AM05 gives cubic BaSnO3 a lattice parameter a of 4.127 Å. As measured, it has a = 4.116 Å (cubic perovskite). r2SCAN+rVV10 gives the Ag(111)/GaTe monolayer contact an unrelaxed work of separation W_sep of 0.631 J/m^2, an equilibrium interlayer distance deq of 2.75 Å and a WF of the contact of 4.28 eV. r²SCAN gives Rb2Mn3Se4 (space group Ibam) a Curie–Weiss θ of -1400 K. r²SCAN predicts that Ba2ReH7 (space group Fmm2) has a hull distance of 0.0 meV per atom, an energy of cohesion of 3.30 eV/atom, a mass density of 5.38 g/cm^3 and a formation energy E_f calculated with spin–orbit coupling (SOC) of -0.499 eV/atom. TM gives yttrium titanium nitride (Y5Ti3N8) (space group I4/mmm) (C2/m order with 58% unlike pairs) (remark: doubtful: it includes the strain energy of another functional's geometry) a formation enthalpy of -1.65 eV/atom. r²SCAN predicts that NbFe4Al7 (space group P4/mmm) has a compression modulus of 136 GPa. r2SCAN+rVV10 gives Y3GeTe2 (space group Immm) a cell volume per atom of 27.9 Å^3/atom. r2SCAN+rVV10 predicts that Mo3TeS5 (space group Cmc21) has a formation enthalpy of -0.86 eV/atom. r²SCAN predicts that the Mg-Pd-Al compound MgPd2Al3 (space group P6/mmm) has a 4d-projected local density of states at the Fermi level per eV per palladium atom of 0.12 and a 3p-projected local density of states at the Fermi level per eV per aluminum atom of 0.30. derived from AMSET without the carriers' screening of phonons (r2SCAN's bands fitted to HSE06's, with spin-orbit coupling), and from the phonons' Boltzmann equation (r2SCAN+rVV10) predicts that magnesium cadmium antimonide (Mg3Cd5Sb8) (space group P1) (temperature: 300) has a maximum p-type thermoelectric figure of merit at 900 K (κL scaled from 300 K) of 1.54. PBEsol+SOC predicts that the Lu-Ir-Al compound LuIrAl (space group P-62m) has a DOS near EF (about ±0.2 eV) of 0.622 states/eV per atom. r2SCAN+rVV10 and r2SCAN gives Bi2S3 (space group R-3c) a mean longitudinal optical phonon energy of 30 meV. r²SCAN gives barium strontium yttrium oxide (BaSr2Y6O12) (space group P-6) a hull distance of 16 meV per atom, an energy of cohesion of 6.66 eV/atom and a mass density of 5.47 g/cm^3. r2SCAN+rVV10 shifted to the HSE06 gap gives rubidium copper telluride (RbCuTe) (space group P-6m2) a long-wavelength refractive index of 2.45, a clamped-ion dielectric permittivity ε(∞) of 6.03, a n at 589 nm of 2.74, a long-wavelength birefringence of 0.536, a birefringence at 589 nm of 0.799 and an absorption threshold for vertical transitions at α = 1 μm⁻¹ of 1.67 eV. r²SCAN predicts that the Er-Ni-Cd compound ErNi4Cd (space group F-43m) has a compression modulus of 150 GPa. r²SCAN predicts that radium lanthanum platinum oxide (Ra2LaPtO6) (space group Fm-3m) has a formation enthalpy of -2.37 eV/atom. r2SCAN with HSE06 band edges gives a Zr atom occupying an Y lattice site in yttrium molybdenum oxide (Y2Mo4O15) (space group P2_1/c) (remark: further charges may be stable) an E_ZPL (hole capture, initial charge 0) of 3.61 eV, a reorganization energy for hole capture by the q = 0 defect of 0.99 eV, a ⟨ħω⟩ (h⁺ capture, initial q = 0) of 84 meV, a Huang–Rhys factor (lower bound) for hole capture in the 0 charge state of 11.7, a classical nonradiative hole-trapping barrier (defect charge 0 before capture) of 1.73 eV and an Eem (radiative h⁺ capture, initial charge 0) of 2.62 eV. r2SCAN with HSE06 band edges predicts that a Zn-on-Cu antisite in wurtzstannite Cu2ZnSnS4 (in the growth that favours it most) (remark: further charges may be stable) has a defect formation energy at the valence band maximum (q = +1) of -0.16 eV. LDA predicts that magnesium zirconium fluoride (MgZrF6) (space group P4/mmm) has a cell volume per atom of 16.1 Å^3/atom. r2SCAN+rVV10 predicts that HgTcO4Cl (space group C2/m) has a technetium electric field gradient (Vzz) of 2.56 ×10²¹ V/m², a Tc quadrupolar asymmetry parameter ηQ of 0.08, a magnitude of the Tc quadrupole coupling constant of 7.97 MHz, a highest Tc NQR frequency of 1.33 MHz, a chlorine electric field gradient (Vzz) of 23.8 ×10²¹ V/m² and a Cl quadrupolar asymmetry parameter ηQ of 0.19. r²SCAN predicts that spinel MgSc2Te4 has an rms displacement of Mg along one axis at 0 K of 6.2 pm, an rms displacement of Mg along one axis at 300 K of 12.2 pm, an rms displacement of Sc along one axis at 0 K of 5.1 pm, an rms displacement of Sc along one axis at 300 K of 11.5 pm, an rms displacement of Te along one axis at 0 K of 4.1 pm and an rms displacement of Te along one axis at 300 K of 10.9 pm. r2SCAN with HSE06 band edges predicts that the O self-interstitial in hafnium zirconium oxide (HfZr3O8) (space group P1) has a zero-phonon transition energy for electron capture by the q = 0 defect of 2.97 eV and a classical energy barrier to non-radiative electron capture by the defect in charge state 0 of 0.00 eV. HSE06 predicts that zinc antimonide (ZnSb2) (space group P2_1/c) has a calculated direct gap Eg^dir of 0.90 eV. r²SCAN predicts that the Mg-Mn-Al compound Mg2Mn3Al (space group P6_3/mmc) has a highest magnetic moment on any atom of 3.67 Bohr magnetons, a spontaneous magnetization of 0.00 T, an absolute value of the spin polarization at EF of 0.00 % and an energy gain of the FM state over the most stable alternative spin configuration of -115 meV per magnetic atom. r²SCAN gives strontium lanthanum platinum oxide (Sr2LaPtO6) (space group Fm-3m) a spontaneous magnetization of 0.076 T and a spin polarization at EF of -87 %. r2SCAN+rVV10 predicts that Y4PtTe2S (space group P2/m) has a position of the reflectivity dip of 600 nm and a minimum reflectance of the dip of 24 %. HSE06 predicts that FeIrS4 (space group P21/c) has a max abs(m) in S atomic spheres of 0.16 Bohr magnetons and a max abs(m) in Fe atomic spheres of 0.16 Bohr magnetons. r2SCANh predicts that TiPoO4 (space group P2/c) has a formation enthalpy of -2.20 eV/atom. r²SCAN predicts that the (11-1) surface of Cu2RuO5 (space group C2/m) (ending in O over half a plane of Cu and O) has a γ_surf of 0.41 J/m^2. r²SCAN predicts that Ba5Ge2N6 (space group C2/c) has a nearest-neighbour Ge–N distance of 1.85 Å and a nearest-neighbour Ba–N distance of 2.59 Å. r²SCAN gives scandium cobalt arsenide (ScCo6As4) (space group P-6m2) a log-log slope of magnetic moment versus volume of 3.06 and a bulk modulus of 160 GPa. r²SCAN predicts that the neutral Pd vacancy in verbeekite (PdSe2) (Pd-rich) has a formation energy before relaxation of 2.19 eV and a variation of the total magnetic moment of 0.0 Bohr magnetons.